First-principles data

Q: What does r²SCAN+rVV10 give for Ba₂MgSb₂ (Ibam)?
A: The volume is 37.4 Å³/atom.

Q: What does BEEF-vdW give for AlGeTe₃ (P2₁/m) (on the lattice of InGeTe3)?
A: The calculated energy band gap is 0.00 eV.

Task: estimate the r²SCAN+rVV10 result for the rhombohedral BaNiF₆(112̄0)/cubic AlSb(100) interface.
Answer: work of interfacial separation 3.11 J m⁻², shortest interatomic distance across the interface 1.67 angstrom and interfacial dipole energy 2.02 eV

Task: estimate the r²SCAN+rVV10 and r²SCAN result for AuPS₂ (Pm).
Answer: maximum e33 over all directions 0.26 C/m², maximum longitudinal piezoelectric strain coefficient 28.0 pC/N, max. shear d coefficient 71.7 pC/N, magnitude of the hydrostatic piezoelectric coefficient dh 3.1 pC/N, maximum longitudinal g coefficient 263 mV m/N and highest electromechanical coupling constant K² (thickness mode) 1.4 %

Task: estimate the r²SCAN+rVV10 result for Pd(001) on top of SrO(001) (remark: this method failed a lab check: a work of adhesion's change between two substrates).
Answer: work of separation (WoS) 1.16 J m⁻², work of adhesion (limited to the metal's work of cohesion) 1.16 J m⁻² and Young contact angle θY 117 degrees

Task: estimate the r2SCAN meta-GGA result for CsCl-type PuRu.
Answer: rigidity modulus 21.5 GPa, Young's modulus of elasticity 61.0 GPa, Poisson's ratio σ 0.42, D_calc 14.6 g/cm^3, bulk modulus −V(∂P/∂V) 126 GPa and A^U 0.51
Measurements on it find a density of 14.87 g/cm³ (CsCl type, X-ray density).

Task: estimate the r²SCAN+rVV10 result for CH₇ClCuN₂O₆ (Pnma).
Answer: energy above the ground-state hull 464 meV atom⁻¹, energy of cohesion 3.63 eV atom⁻¹ and D_calc 2.35 g/cm^3

Q: What does r2SCAN meta-GGA give for UNpMnFe (F4̄3m)?
A: The saturation magnetization is 0.003 T and the degree of spin polarisation at the Fermi energy is 94 %.

Q: What does r2SCAN meta-GGA give for HfSiSe (hafnium silicon selenide) (P4/nmm) (+2% biaxial strain in the (100) plane)?
A: The volume is 18.5 Å³/atom.
In the lab, unstrained HfSiSe (P4/nmm) shows a volume of 18.27 Å³/atom (diffraction).

Q: What does r2SCAN meta-GGA give for YScMo₂ (P4mm)?
A: The ε″ (interband, 0.5 eV) is 81, the ε″ (interband, 0.75 eV) is 58, the ε″ (interband, 1 eV) is 41, the ε″ (interband, 1.25 eV) is 34, the ε″ (interband, 1.5 eV) is 31 and the ε″ (interband, 2 eV) is 19.

Q: What does r2SCAN meta-GGA give for TiAgIn (Cmcm)?
A: The plasma frequency ωp is 2.28 eV, the √⟨v_F²⟩ is 3.22 ×10⁵ m/s, the product of electrical resistivity ρ and carrier mean free path λ is 32.6 ×10⁻¹⁶ Ω m², the lowest plasma frequency ωp is 1.81 eV, the maximum Drude plasma frequency is 2.73 eV and the resistivity–mean free path product along the best axis is 24.3 ×10⁻¹⁶ Ω m².

Task: estimate the r2SCAN meta-GGA result for Na₂O₂ (sodium peroxide) (P6̄2m) (remark: signs depend on the cell's orientation).
Answer: linear electrooptic coefficient r11 (ionic term) 0.29 pm/V

Task: estimate the r2SCAN meta-GGA result for Pd2PtCu5 (I4/mmm).
Answer: Vzz(Pd) 2.13 ×10²¹ V/m², Pd NQCC (absolute value) 34.0 MHz and maximum palladium nuclear quadrupole resonance (NQR) frequency 10.1 MHz

Task: estimate the r2SCAN meta-GGA result for 21R-SiC (R3m) (at 300 K).
Answer: lattice thermal conductivity (κl) along [100] 410 W m-1 K-1, lattice thermal conductivity κl in the b direction 410 W m-1 K-1 and c-axis lattice thermal conductivity 280 W m-1 K-1
In experiments on SiC (6H, P63mc), the thermal conductivity is 273 W/(m K) (single crystal, along c, 300 K, semi-insulating). In experiments on SiC (hexagonal α, P63mc), the thermal conductivity is 490 W/(m K) (single crystal, in the basal plane, 298 K).

Task: estimate the r2SCAN meta-GGA result for Bi₃InMo₂O₁₂ (C2/c) (at 300 K).
Answer: lattice thermal conductivity (κl) along [100] 1.5 W m-1 K-1, lattice thermal conductivity κl in the b direction 1.1 W m-1 K-1 and c-axis lattice thermal conductivity 1.9 W m-1 K-1

Q: What does r2SCAN meta-GGA give for CaScPt₂Zn (I4̄m2)?
A: The Pt–Pt nearest-neighbor distance is 2.63 angstrom, the NN Pt–Zn separation is 2.65 angstrom, the NN Sc–Pt separation is 2.65 angstrom and the NN Ca–Pt separation is 3.18 angstrom.

Task: estimate the r2SCAN meta-GGA result for SrIrV2O8 (P-3m1).
Answer: D_calc 4.79 g/cm^3

Q: What does DFT (PBEsol) give for Ca₂Sn₂AsP (P4mm)?
A: The formation enthalpy is -0.76 eV atom⁻¹.

Q: What does r²SCAN+rVV10 give for Ba2LaInS5 (Cmc21)?
A: The effective electron mass in the a direction is 0.22 m0, the electron effective mass me* along the c direction is 0.40 m0 and the electron mass parallel to the b-axis is 0.70 m0.

Task: estimate the r2SCAN meta-GGA result for a (110) slab of cubic perovskite BaNbO₃.
Answer: electron work function 2.97 eV

Task: estimate the r²SCAN+U result for BaV₂(P₂O₇)₂ (C2/c).
Answer: calculated derivative of the smallest direct gap with respect to ln V -2.97 eV, volume scaling exponent of the magnetic moment -0.06 and bulk modulus −V(∂P/∂V) 58.3 GPa

Q: What does r2SCAN meta-GGA give for K₂Zn₂Si₈O₁₉ (C2)?
A: The elastic stiffness C44 is 33.2 GPa, the elastic stiffness C55 is 38.7 GPa, the elastic stiffness C66 is 41.5 GPa, the elastic stiffness C15 is -12.4 GPa, the elastic stiffness C25 is 3.2 GPa and the elastic stiffness C35 is -15.4 GPa.

Q: What does r²SCAN+rVV10 give for the B2 ErMg(111)/hexagonal AcCl₃(101̄0) interface?
A: The shortest interatomic distance across the interface is 2.54 angstrom and the interfacial dipole energy is -0.381 eV.

Task: estimate the r2SCAN meta-GGA result for Er₃Ru₂Ge₃ (Cmcm) (remark: metallic, and in good metals electrons carry most of the heat).
Answer: ratio of bulk to shear moduli (K/G) 1.81, speed of sound (longitudinal) 4.52 km s⁻¹, transverse elastic wave velocity vt 2.55 km s⁻¹, mean sound speed 2.83 km s⁻¹, θD 314 K and minimum phonon thermal conductivity 0.74 W m-1 K-1